Calculated properties

a (001)-oriented Ta3Be2Si surface (Cmcm) was studied in LDA, where its surface energy equals 3.2 J/m2.
Within r2SCAN+rVV10, the PbO/PbFI vdW heterojunction is found to have a binding energy of 9.16 meV/Å², a spacing of 3.87 Å and an interface dipole of 0.0661 eV.
Within r2SCAN-L, A15 V3Sn (-1.5% (111) biaxial strain, out-of-plane dimension fixed) (remark: doubtful: the average over energy may be far from the value at the Fermi level itself, and can even change the other way) is found to have a density of states within about 0.2 eV of the Fermi level of 1.508 states/eV per atom.
ThCr2Si2-type SrCo2Si2 was studied in HSE06, where its lowest optical phonon at the zone centre (negative if imaginary) equals 154.5 cm⁻¹.
CuInSn (P42/mmc) was studied in LDA, where its lowest optical phonon at the zone centre (negative if imaginary) equals 69.31 cm⁻¹.
Ca2Au3Bi (P6/mmm) was studied in r²SCAN, where its lattice constant a equals 9.664 Å and its lattice constant c equals 3.582 Å.
NiCr(PO4)2 (P21/m) was studied in HSE06, where its calculated least direct gap equals 1.69 eV.
Within optB88-vdW, EuB6 (Pm-3m) is found to have a formation energy of -0.5 eV/atom.
Within r2SCAN+rVV10 with dielectric-dependent hybrid r2SCAN band edges, a film of tetragonal Ga2AsP(112) [zincblende (110)] on cubic SiGe(110), fit 2 (remark: not checked against measurements) is found to have a valence offset (film less substrate) of -0.56 eV and a conduction offset (film less substrate) of 0.27 eV.
Bi2O3 (R-3c) was studied in GGA-PBEsol, where its formation energy equals -1.2 eV/atom. As measured, Bi2O3 (P21/c) has a formation enthalpy of -573.9 kJ/mol.
AuVF6 (R-3) was studied in MVS, where its calculated smallest direct gap equals 1.052 eV.
Within r2SCAN with spin–orbit coupling, electrons as charge carriers in ordered CdTe0.8Se0.2 (P3m1) (remark: The undoped crystal's own electrons and holes change the coefficient by 10 μV/K or more up to 10¹⁸ per cm³ at 900 K, and the second set's often at heavier doping and lower temperature too. Those values hang on the gap, and on giving electrons and holes the same relaxation time. r2SCAN usually makes a gap too narrow. HSE06 gives these bands a gap of 0.89 eV) is found to have a Seebeck coefficient at 900 K (doping 1e+18 per cm³) of -303 μV/K, a Seebeck coefficient at 900 K (doping 1e+19 per cm³) of -177 μV/K and a Seebeck coefficient at 900 K (doping 1e+20 per cm³) of -59 μV/K.
Sr2GaSi2 (C2/m) was studied in r²SCAN, where its resistivity times mean free path along worst axis equals 70.9 ×10⁻¹⁶ Ω m².
Within r²SCAN, Ca2LaRuO6 (Pc) (T = 600 K) is found to have a median free path (heat carriers) of 12 nm, a median speed (heat carriers) of 3.2 km/s and a median lifetime (heat carriers) of 3.5 ps.
KInCr2O8 (R-3) was studied in r²SCAN, where its energy above hull equals 0.0 meV/atom, its cohesive energy equals 4.67 eV/atom and its density equals 3.73 g/cm³.
Within GGA-PBEsol, CoGe2 (Cmce) (biaxial ε∥ = +0.75%, (001) plane) is found to have a lowest optical phonon at the zone centre (negative if imaginary) of 111.3 cm⁻¹.
Within GGA-PBEsol, CdO (Fm-3m) is found to have a density of states within about 0.2 eV of the Fermi level of 0.236 states/eV per atom and a mean Fermi velocity of 2.310 10⁵ m/s.
Within r²SCAN, Ag3Te2 (Ibam) is found to have a states at the Fermi level of 0.43 per eV per atom.
ThSn2F8 (C2/m) was studied in r2SCAN with spin–orbit coupling, where its valence spin splitting equals 0.00 meV, its valence spin splitting coefficient α equals 0.00 eV Å, its conduction spin splitting equals 0.00 meV and its conduction spin splitting coefficient α equals 0.00 eV Å.
Within GGA-PBEsol, TaCr2 (Fd-3m) (+2% uniaxial strain along [111]) is found to have a volume of 14 Å³/atom. Measurements on unstrained TaCr2 (P63/mmc) find a volume of 14.11 Å³/atom (diffraction).
non-crystalline Si–Zr–O–N (28.4 at.% Si, 8 at.% Zr, 45.2 at.% O and 18.4 at.% N) was studied in r2SCAN+rVV10 (remark: a learned potential made the glass), where its mean Born charge (N) equals -2.28 e, its mean Born charge (O) equals -1.98 e, its mean Born charge (Si) equals 3.34 e and its mean Born charge (Zr) equals 4.56 e.
Within r²SCAN, Pt5InSi (P4/mmm) is found to have a shear modulus of 74.9 GPa, a Young's modulus of 202 GPa, a Poisson ratio of 0.35, a density of 16.7 g/cm³, a hydrostatic bulk modulus of 221 GPa and a universal anisotropy index of 0.56.
GeSeS (P21/c) was studied in HSE06, where its volume equals 30 Å³/atom.
Within MACE-MPA-0 (machine-learned potential), BaSr2Pd (Cmcm) is found to have a volume of 41 Å³/atom.